Computed values

formula; symmetry; case; experiment; functional; remark; calculated band gap [eV]
NiAs-type CrSe; P63/mmc; -; -; HSE06; -; 0.00
tetragonal Ca2ZnN2; I4/mmm; +1.6% (001) biaxial strain; unstrained Ca2ZnN2 (crystalline Ca2ZnN2, I4/mmm): band gap = 1.6 eV (powder); LDA; -; 0.74
tetragonal MnRhIr; P4/mmm; -; -; r2SCAN; -; 0.00
BiSbTe3; Cc; at 1 GPa; -; HSE06@PBE; doubtful: the k-points may have missed a band edge, or a crossing of bands; 0.37
wurtzite GaN; P63mc; -; band gap = 3.4 eV (wurtzite, at Γ); PBEsol; -; 1.90
rutile MgF2; P42/mnm; +2% uniaxial strain along [001], other dimensions held; unstrained MgF2 (P42/mnm): band gap = 12.4 eV (reflectance); PBE; -; 6.88
monoclinic Tl2Ra2O5; Cc; -; -; PBE; -; 0.77
Hg2O; C2/c; -; -; r2SCAN+rVV10; -; 0.29